Calculations on KCu2NbS4 (P2, no. 3) with r2SCAN, of the electrons alone, at long wavelengths yield a linear birefringence of 0.485 and a refraction index of 2.192. Calculations on Rb2Co3F12 (P-1, no. 2) with r2SCAN+U yield a volume per atom of 15.5 Å³/atom. With a learned potential, on a structure that the potential relaxed and DFT didn't, we obtain for Zr6RhGe2 (P-62m, no. 189) a V_MLIP (MLIP-relaxed geometry, not DFT-relaxed) of 19.79 Å³/atom, an energy of formation ΔEf from a machine-learned interatomic potential at the geometry optimized with that potential rather than DFT of -0.667 eV per atom and a machine-learned force field energy above the hull of competing phases (MLFF-optimised geometry, not optimised by DFT) of 55 meV per atom. With r2SCAN+U, we obtain for magnesium chromate (I-4, no. 82) a heat of formation of -2.10 eV per atom. Experiment gives MgCrO4 (phase not stated) a formation enthalpy of -318.3 kcal/mol. Calculations on K3BN2 (R-3c, no. 167) with r2SCAN meta-GGA yield a heat of formation of -0.56 eV per atom. Calculations on Ga2AlPAs2 (I-4m2, no. 119) with PET-OMat-S (machine-learned potential) yield a frequency of the lowest Γ-point optical mode (negative values denote imaginary frequencies) of 78.76 cm⁻¹, a mean phonon thermal conductivity κph at a temperature of 300 K of 33.69 W/(m K), a phonon thermal conductivity κph in the plane normal to c at 300 K of 37.94 W/(m K) and an isotropic average of the lattice thermal conductivity tensor at 300 K in the absence of isotopic disorder of 34.37 W/(m K). With PBEsol, at 300 K with vibrations, we obtain for rock-salt YS (Fm-3m) an atomic volume at 300 K with phonon contributions (PBEsol) of 20.58 Å³/atom. Measurements on it find a volume of 20.65 Å³/atom (diffraction). With HSE06 hybrid DFT, we obtain for Si(BO3)Cl (P-1, no. 2) a calculated band gap of 7.62 eV. Calculations on neutral copper in an interstitial position (Cu_{i}) in Sr2MnO4 (I4/mmm, no. 139) (supercell size: 28 atoms) with HSE06 hybrid DFT yield a calculated widest band gap in the vicinity of the Fermi level of 0.473 eV, a calculated highest occupied to lowest unoccupied eigenvalue gap of 0.000 eV, a total magnetic moment per cell of 1 μ_B and a max. atomic spin moment ms of 3.488 μ_B. Calculations on wurtzite AlN (P63mc) (-2% biaxial strain in the (0001) plane) with DFT-LDA yield a volume per atom of 9.8 Å³/atom. Measurements on unstrained AlN (P63mc) find a volume of 10.43 Å³/atom (diffraction). With DFT (PBE), we obtain for TlPd2S3 (P-3m1, no. 164) a calculated Eg (direct) of 0.67 eV. With Quantum ESPRESSO (PBE, unrelaxed), we obtain for CuBe (B2) at Be richness 0.8 a proportion of the predominant facets of 49.6 %, an avg. workfunction of 4.65 eV and a facet-to-facet variation in work function of 274 meV. With r2SCAN+U, we obtain for TlAgTiF7 (P21, no. 4) a volume per atom of 15.2 Å³/atom. With r2SCAN meta-GGA, we obtain for LiSmSe2 (P3m1, no. 156) (temperature: 300, carriers: holes, doping: 19) a hole deformation potential of 2.5 eV. Calculations on a 2D sheet of Bi2Sb4Te9 (C2/m, no. 12) (1 layer thick) with PBE+D3(BJ) yield a cleaving energy of 0.45 J/m². With SevenNet-0 (machine-learned potential), we obtain for Co2IrSi6 (I4/mmm) a Voigt–Reuss–Hill shear modulus of 21.87 GPa, a Young's modulus (Voigt–Reuss–Hill average) of 62.79 GPa, an elastic modulus C11 of 174.4 GPa, an elastic modulus C12 of 140.6 GPa, an elastic modulus C13 of 164.9 GPa and an elastic modulus C33 of 228.5 GPa. With r2SCAN meta-GGA, we obtain for Zr2V2MnAl (Cmcm, no. 63) a highest magnetic moment on any atom of 3.05 μ_B, a μ0M of 0.00 T and an absolute value of the spin polarization at EF of 0.0 %. With PET-OMat-S (machine-learned potential), we obtain for SnSi3 (P-4m2, no. 115) (+0.75% biaxial strain parallel to (001)) an energy relative to the unstrained structure of 0.986 meV per atom and an average of the two in-plane principal stresses (tension taken as positive) of 0.890 GPa. Calculations on Tl2Ag2SiS4 (Ibam, no. 72) with r2SCAN+rVV10 yield a decomposition energy (negative if stable) of -10 meV per atom. Calculations on beryllia (Pbca, no. 61) (temperature: 300, bands: hse06, carriers: holes, doping: 19) with AMSET (r2SCAN's bands fitted to HSE06's, with spin-orbit coupling) yield a relative contribution of polar optical phonons to hole scattering in the pure crystal at 300 K of 71 %, a p-type conductivity at p = 10¹⁹ cm⁻³ and 300 K (AMSET) of 29 S/cm and an AMSET-predicted Seebeck coefficient α at nh = 10¹⁹ cm⁻³ and T = 300 K of 387 μV K⁻¹. Calculations on SrNi2Si2 (I4/mmm, no. 139) with r2SCAN meta-GGA yield a heat of formation of -0.56 eV per atom. Calculations on Cs2HgMnCl6 (R-3m, no. 166) with r2SCAN meta-GGA yield a theoretical density of 4.16 g cm⁻³, a decomposition energy (negative if stable) of 14 meV per atom and an atomisation energy per atom of 2.97 eV per atom. Calculations on CdHgS2 (P3m1, no. 156) with HSE06 hybrid DFT yield a calculated band gap of 0.88 eV. With VASP (PBEsol), we obtain for GaSb doped to 10^20.15 cm⁻³ with zinc and grown at 700 °C with the anion chemical potential a fraction 1 of the way from the anion-poor to the anion-rich limit (remark: in holes, at the solubility limit) a base-10 logarithm of the doping limit per cm³ of 20.81. Calculations on zirconium dioxide (P42/nmc, no. 137) (+1% biaxial strain parallel to (001)) with DFT (PBEsol) yield a perpendicular strain ε⊥ along the (001) normal of -0.398 %. With DFT (PBE), we obtain for BaMg2Ge2 (I4/mmm, no. 139) a total magnetic moment per atom of 0.00 μ_B/atom. With DFT (PBE), we obtain for MoCoRhCu (I-4m2, no. 119) a density of states within about 0.2 eV of the Fermi energy of 0.833 states/eV per atom and a ⟨vF⟩ of 3.041 10⁵ m/s. With DFT (PBE), we obtain for CsScCl3 (P63/mmc, no. 194) a theoretical density of 3.09 g cm⁻³, a decomposition energy (negative if stable) of 19 meV per atom and an atomisation energy per atom of 3.85 eV per atom. With DFT (PBEsol), we obtain for TiAl2 (Fm-3m, no. 225) (remark: without LO-TO splitting) a highest optical phonon frequency at Γ of 326 cm⁻¹. Calculations on RaGa2Cl8 (P422, no. 89) with HSE06 hybrid DFT yield a calculated band gap of 5.27 eV. Calculations on Ba2HgAs2 (Cmce) with r2SCAN with spin-orbit coupling yield an electronic band gap Eg at the r²SCAN+SOC level of 0.28 eV. Calculations on RbGd2F7 (Fd-3m, no. 227) with DFT (PBE) yield a theoretical density of 4.93 g cm⁻³, a decomposition energy (negative if stable) of 35 meV per atom and an atomisation energy per atom of 5.41 eV per atom.